With r2SCAN+rVV10, we obtain for Ca2LaN2 in P-3m1 a rigidity modulus of 22 GPa and an elastic modulus (E) of 57 GPa. Calculations on Sr3CeS7 in Imm2 with HSE06 yield a theoretical smallest direct band-gap energy Eg,dir of 2.04 eV, a theoretical band gap with SOC of 1.81 eV and a theoretical min. direct gap (incl. SOC) of 1.90 eV. Calculations on electrons as charge carriers in ABW-type LiZnPO4·H2O with HSE06+SOC yield a maximum power factor divided by relaxation time at 300 K of 3.0 ×10¹⁰ W/(m K² s), a maximum power factor divided by relaxation time at 600 K of 8.4 ×10¹⁰ W/(m K² s) and a maximum power factor divided by relaxation time at 900 K of 16 ×10¹⁰ W/(m K² s). Calculations on CeCuGe in P63/mmc (under biaxial strain of -1.6% in the (0001) plane) with AM05+SOC yield a magnetic moment per atom of 0.3 μ_B/atom. When unstrained CeCuGe (P63/mmc) is measured, the saturation moment per atom is 0.4 μB (powder, 4.2 K, magnetization to 35 T extrapolated to zero field).